Formula	Space group	Case	experiment	Functional	Remark	Result
Li2AgSb	F-43m	-	-	an optimally tuned hybrid with spin-orbit coupling	-	calculated band gap 0.6 eV
ScInN2	R3m	biaxially strained by +1.6% in the (0001) plane, cell otherwise fixed	-	r2SCAN meta-GGA	-	calculated smallest direct gap 1.636 eV
Rb2Sn2O3	R-3m	-	-	HSE06 hybrid DFT	-	electronic permittivity 4.18; lowest optical vibration at Γ 51 cm⁻¹; highest vibration at Γ, with the longitudinal shift 735 cm⁻¹
CaAuIn2	Cmcm	-	-	r2SCAN meta-GGA	-	net magnetic moment 0.0 μB per atom
Os2AlSi2	P-3m1	-	-	r²SCAN+rVV10	-	volume 15 Å³ per atom
BaSn (001) surface	Cmcm	slab thickness = 14.2 Å	-	MS2	doubtful: it includes the strain energy of another functional's geometry	surface energy 0.6 J/m²
K2NaSbS3	Cc	-	-	r2SCAN meta-GGA	-	density 2.68 g/cm³; energy above competing phases 33 meV/atom; cohesive energy 3.12 eV/atom
AlCu	R-3m	-	-	GGA-PBEsol	-	elastic constant C13 70.34 GPa; elastic constant C33 271.7 GPa; elastic constant C44 51.71 GPa; Poisson's ratio (Hill average) 0.331; longitudinal speed of sound in a polycrystal 5.655 km/s; transverse speed of sound in a polycrystal 2.842 km/s
CrGe2O6	P42/mnm	double counting: following, kelvin: 1200	-	PBEsol+DMFT at 1200 K	-	magnetic ions' share of the states at the poorer edge of the gap by DMFT, taken as 0 if there is no gap or a wide band sets it 74 %
BaLaCu2Sb2	P-6m2	-	-	r2SCAN meta-GGA	-	volume 27 Å³ per atom
ThOF2	P63/mmc	-	-	HSE06 hybrid DFT	-	net magnetic moment 0.0 μB per atom
c-BN	-	at a pressure of 10 GPa	BN (F-43m): Poisson's ratio 0.12 (single crystal, dense-aggregate value from single-crystal elastic constants); BN (cubic (c-BN), F-43m) at ambient pressure: C12 190 GPa; BN (cubic, F-43m) at ambient pressure: Young's modulus 850 GPa (polycrystal, bulk, 100 nm indent depth, nanoindentation), C11 820 GPa (298 K), C44 480 GPa; BN (zincblende, F-43m) at ambient pressure: shear modulus 410 GPa (ceramic, resonance ultrasound spectroscopy with micromechanics correction)	PET-OMAD-S (machine-learned potential)	-	shear modulus (Hill average) 348.8 GPa; Young's modulus (Hill average) 812.5 GPa; elastic constant C11 752.0 GPa; elastic constant C12 229.9 GPa; elastic constant C44 423.4 GPa; Poisson's ratio (Hill average) 0.165
Mn2VS3	P63/mcm	-	-	a study of an altermagnet's splitting in HSE06 (with r²SCAN's k-mesh correction)	from a coarse k-mesh	mean altermagnetic splitting in HSE06 0.036 eV
NaZnP	Pnma	-	-	HSE06+D3	-	formation energy -0.5 eV per atom
Y3C	C2/m	wavelength: 633, thickness: 10	-	r²SCAN+rVV10	-	chroma C* 3; share of sunlight that a flat surface absorbs 55 %; transmittance of daylight through a film 10 nm thick 43 %; width of the hyperbolic range of photon energy 0.00 eV; contrast of the reflectance between polarisations at 633 nm 2 points; mean absorption of a small sphere in water from 400 to 700 nm 22.3 μm² per μm³
RaCeN2	R-3m	-	-	r2SCAN meta-GGA	-	density 8.38 g/cm³; energy above competing phases 38 meV/atom; cohesive energy 4.84 eV/atom
GaBAs2	R3m	+3% uniaxial strain along [0001], other dimensions held	-	GGA-PBEsol	-	energy relative to the unstrained cell 10.72 meV/atom; uniaxial stress, positive in tension 6.279 GPa
MnV2O5	P-1	-	-	PBE+U	-	formation energy -2.4 eV per atom
TlS	Immm	-	TlS (tetragonal, I4/mcm): density 7.62 g/cm³	r²SCAN+rVV10	-	density 6.48 g/cm³; energy above competing phases 97 meV/atom; cohesive energy 2.95 eV/atom
magnesium-doped GaSe with a dopant concentration of 10^16.55 cm⁻³, grown at 550 °C and anion share 1	-	-	-	VASP (PBEsol with hybrid band edges)	-	log10 of the holes per cm³ 15.21; log10 of the compensating charge per cm³ 16.05
zincblende InP	-	-1% biaxial strain parallel to (110)	unstrained InP (F-43m): band gap 1.35 eV (300 K)	GW (G0W0@PBE)	-	calculated band gap 1.3 eV
BAsO3	P213	-	-	r2SCAN meta-GGA	-	static dielectric constant 3
KScTe2	R-3m	-	-	GGA-PBEsol	-	elastic constant C13 20.43 GPa; elastic constant C33 55.50 GPa; elastic constant C44 21.75 GPa; Poisson's ratio (Hill average) 0.249; longitudinal speed of sound in a polycrystal 3.644 km/s; transverse speed of sound in a polycrystal 2.105 km/s
Cs2PtCr2S4	Cmme	-	-	GGA-PBE	-	density 4.59 g/cm³; cohesive energy 3.86 eV/atom